sodium mercury antimonide (Na6HgSb) (space group P-6m2); DFT (PBEsol); lattice constant a: 6.879 Å; lattice constant c: 5.452 Å
strontium iron arsenide (SrFe2As2) (space group Fmmm); DFT (PBEsol); lattice constant a: 5.562 Å; lattice constant b: 5.563 Å; lattice constant c: 11.22 Å; density: 6.680 g/cm³; mean distance to the nearest neighbour: 2.475 Å; mean distance from Sr to its 16 nearest neighbours: 3.326 Å [lab value: a = 5.518, b = 5.578, c = 12.296 Å (diffraction, on the paper's own axes); SrFe2As2 (ThCr2Si2 type, I4/mmm): density 6.098 g/cm³ (single crystal, 250 K, single-crystal x-ray diffraction)]
Lu (space group P63/mmc), +2% biaxial strain in the (0001) plane; DFT (PBEsol); lattice constant a: 3.515 Å; lattice constant c: 5.304 Å; density: 10.24 g/cm³; mean distance to the nearest neighbour: 3.339 Å; shortest distance from Lu to its first shell of neighbours: 3.339 Å; longest distance from Lu to its first shell of neighbours: 3.515 Å [lab value: unstrained Lu (P63/mmc): a = 3.5, c = 5.5 Å (293 K); unstrained Lu (hexagonal, P63/mmc): density 9.84 g/cm³ (298 K)]
Ru5Pt intermetallic (space group Pmmn); DFT (r2SCAN); lattice constant a: 2.724 Å; lattice constant b: 12.93 Å; lattice constant c: 4.712 Å
rocksalt YS (space group Fm-3m); DFT (PBEsol); lattice constant a: 5.459 Å; density: 4.940 g/cm³; mean distance to the nearest neighbour: 2.729 Å [lab value: a = 5.492 Å, density 4.92 g/cm³ (cubic)]
In2Ga2P3Bi (space group Cm), Sn on the In site (next to 4 P), doped with 25% tin; DFT (PBEsol); lattice constant a: 14.37 Å; lattice constant b: 3.959 Å; lattice constant c: 7.279 Å; mean distance from the doped site to its 4 nearest neighbours: 2.684 Å; change in volume per atom: -0.197 %
PtCu3 (space group Pm-3m), at 3 GPa; DFT (PBEsol); lattice constant a: 3.650 Å; density: 13.18 g/cm³; mean distance to the nearest neighbour: 2.581 Å; shortest distance from Pt to its first shell of neighbours: 2.581 Å; longest distance from Pt to its first shell of neighbours: 2.581 Å; change in volume: -1.435 % [lab value: PtCu3 (ordered Cu3Au type, Pm-3m) at ambient pressure: a = 3.682 Å]
wurtzite InN (space group P63mc); DFT (PBEsol); lattice constant a: 3.531 Å; lattice constant c: 5.703 Å; density: 6.947 g/cm³; mean distance to the nearest neighbour: 2.152 Å; shortest distance from N to its first shell of neighbours: 2.152 Å; longest distance from N to its first shell of neighbours: 2.161 Å [lab value: a = 3.545, c = 5.703 Å (wurtzite), density 6.81 g/cm³ (298 K)]